Al2SnCl8 (C2/c) was studied in r2SCAN+rVV10, where its theoretical band gap equals 4.4 eV.

Within G0W0 with spin-orbit coupling, ordered BeGe$_{0.5}$Si$_{0.5}$N$_2$ (I$\bar{4}$) is found to have a theoretical band gap of 5.4 eV.

zinc metasilicate (P2$_1$) was studied in HSE, where its theoretical band gap equals 5.5 eV.

Within r²SCAN, silver cobalt selenide (AgCo$_5$Se$_8$) (Cm) is found to have a theoretical band gap of 0.0 eV.

ZrBr$_2$Cl (Amm2) was studied in rev-vdW-DF2, where its theoretical band gap equals 0.0 eV.

hafnium tungsten silicide (Hf$_6$WSi) (Pm$\bar{3}$) was studied in HSE, where its theoretical band gap equals 0.0 eV.

LaNiSiH (P4/nmm) was studied in HSE, where its theoretical band gap equals 0.0 eV.

C15H12BrNO2S (P-1) was studied in HSE, where its theoretical band gap equals 3.0 eV.

ScWMoB6 (P3m1) was studied in r²SCAN, where its theoretical band gap equals 0.0 eV.

Within HSE, a random solid solution of As$_2$Te$_{0.722}$Se$_{2.278}$ (C2/m) is found to have a theoretical band gap of 0.9 eV.

Within HSE, ordered Ba$_{0.5}$Sr$_{0.5}$PtPb$_3$ (Amm2) is found to have a theoretical band gap of 0.0 eV.

Within HSE, Tb$_4$N$_2$Te$_3$ (Pnna) (remark: 4f levels left out) is found to have a theoretical band gap of 2.1 eV.

C$_4$H$_{10}$N$_2$O$_4$ (P2$_1$/c) was studied in HSE06+D3(BJ), where its theoretical band gap equals 4.6 eV.

Ag$_3$TaSSe$_3$ (R3m) was studied in HSE, where its theoretical band gap equals 2.5 eV.

Within PBEsol+D3, magnesium zinc oxide (Mg$_5$ZnO$_6$) (P$\bar{3}$m1) (under 5 GPa) is found to have a theoretical band gap of 3.8 eV.

Eu2GeSe4 (P21/m) was studied in HSE, where its theoretical band gap equals 1.5 eV.

Within r²SCAN, sodium yttrium fluoride (Na$_3$YF$_7$) (Cm) is found to have a theoretical band gap of 0.0 eV.

ordered In$_{0.4}$Ga$_{0.4}$Al$_{0.2}$P (R3m) was studied in evGW0@r2SCAN, where its theoretical band gap equals 1.9 eV.

the Lu-Sc-Zn-In compound LuScZnIn (I4/mmm) (+3% (110) biaxial strain, out-of-plane dimension fixed) was studied in HSE, where its theoretical band gap equals 0.0 eV.

Na$_2$NbO$_2$(AsO$_4$) (C2/c) was studied in r²SCAN, where its theoretical band gap equals 3.8 eV.

LaSc$_3$As$_4$S$_4$ (Pm) was studied in M08-SO, where its theoretical band gap equals 2.5 eV.

Within HSE, the Ta-Cr compound Ta$_3$Cr (P4/mmm) (-2% (100) biaxial strain) is found to have a theoretical band gap of 0.0 eV.

manganese gallium germanide (Mn$_2$Ga$_2$Ge) (P$\bar{3}$m1) was studied in GGA-PBEsol, where its theoretical band gap equals 0.0 eV.

GdCd$_4$O(BO$_3$)$_3$ (Cm) was studied in PBE0, where its theoretical band gap equals 4.4 eV.

Within r²SCAN, CuNbO3 (C2/m) is found to have a theoretical band gap of 1.2 eV. In experiments on it, the band gap is 2.0 eV.

Within GW (G₀W₀@r2SCAN), Ag$_2$GeTe$_2$O (Cmc2$_1$) is found to have a theoretical band gap of 0.7 eV.

Cs3Na3PbBr8 (R-3m) was studied in HSE, where its theoretical band gap equals 4.4 eV.

silver bromide (Ag$_3$Br$_4$) (I4$_1$/amd) was studied in HSE, where its theoretical band gap equals 0.0 eV.

Within HSE, cadmium telluromolybdate (P$\bar{4}$2$_1$m) is found to have a theoretical band gap of 4.3 eV. In experiments on it, the band gap is 3.59 eV (tetragonal).

KTb(SeO$_4$)$_2$ (P$\bar{3}$) was studied in HSE (remark: 4f levels left out), where its theoretical band gap equals 6.0 eV.

Mg$_3$BeSTe$_3$ (R3m) was studied in B3LYP, where its theoretical band gap equals 3.1 eV.

cesium copper manganese chloride (Cs$_2$CuMnCl$_6$) (C2/m) was studied in HSE, where its theoretical band gap equals 1.8 eV.